First-principles data

formula  symmetry  functional  remark  bulk modulus [GPa]  measured
LaB₂O₄Cl  No. 2  r²SCAN  -  79  -
W₄V₅  No. 164  PET-OMat-S (machine-learned potential)  -  226  -
MoCa₂O₄  No. 61  r²SCAN  -  144  -
Rh4AuIn5  P4/mmm  r²SCAN  -  150  -
Be3N2  Ia-3  r²SCAN  -  227  -
ScRh3Ga2  P-3m1  r²SCAN  -  190  -
TiZr₃Mg  No. 12  r²SCAN  -  81  -
In₅CoCe  No. 123  BLYP  -  49  bulk modulus = 72.8 GPa
FeSr₂BaO₅  No. 71  r2SCAN+U  -  108  -
beta-iron monoboride  -  r²SCAN  -  238  bulk modulus = 248 GPa (powder, X-ray diffraction in a diamond anvil cell to 24 GPa)
V₂Gd₅O₁₂  No. 5  r2SCAN+U  -  154  -
neodymia (Nd₂O₃)  No. 164  r2SCAN+rVV10  -  139  bulk modulus = 136 GPa (powder, high-pressure equation of state)
Pd₁₂Pt₃Fe  No. 123  EAM (force field)  -  220  -
Hf₃LaN₅  No. 63  r²SCAN  -  212  -
SnZnCuAgSe₄  No. 82  r2SCAN+rVV10  -  62  -
Hf3GeO8  I-42m  HISS+SOC  -  244  -
AlZn₃Pd₄Sr₂  No. 115  r²SCAN  -  82  -
TaSc₃H₈  No. 139  r²SCAN  -  123  -
indium orthoarsenate (InAsO₄)  No. 141  SevenNet-0 (machine-learned potential)  -  127  -
orthorhombic calcium zirconium trioxide  No. 62  BEEF-vdW  -  146  bulk modulus = 154 GPa (high-pressure diffraction)
CdZnSi2P4  I-4  r²SCAN  -  88  -
CdSbAt  No. 11  r2SCAN+rVV10  -  15  -
CdNaTlO₂  No. 12  MACE-MPA-0 (machine-learned potential)  doubtful: the cell is unstable against strain in DFT  28  -
BiSnTi₆  No. 200  r²SCAN  -  108  -
CdAg₂GeS₄  No. 31  r²SCAN  -  59  -
zirconium nitride iodide (ZrNI)  No. 166  r2SCAN+rVV10  -  51  -
Na3Ni(CO3)(PO4)  P21/m  r2SCAN+U  -  75  -
HgNa₂O₂  No. 139  r²SCAN  -  51  -
kagome-staircase nickel orthovanadate  -  r2SCAN+D3  -  152  bulk modulus = 139 GPa (kagome staircase, orthorhombic, 298 K, third-order Birch-Murnaghan fit, hydrostatic data up to 7.6 GPa, synchrotron powder XRD)
TaScCa₂N₄  No. 10  r²SCAN  -  183  -
YZr5  Amm2  r²SCAN  -  82  -
GaMg  No. 88  r²SCAN  -  57  -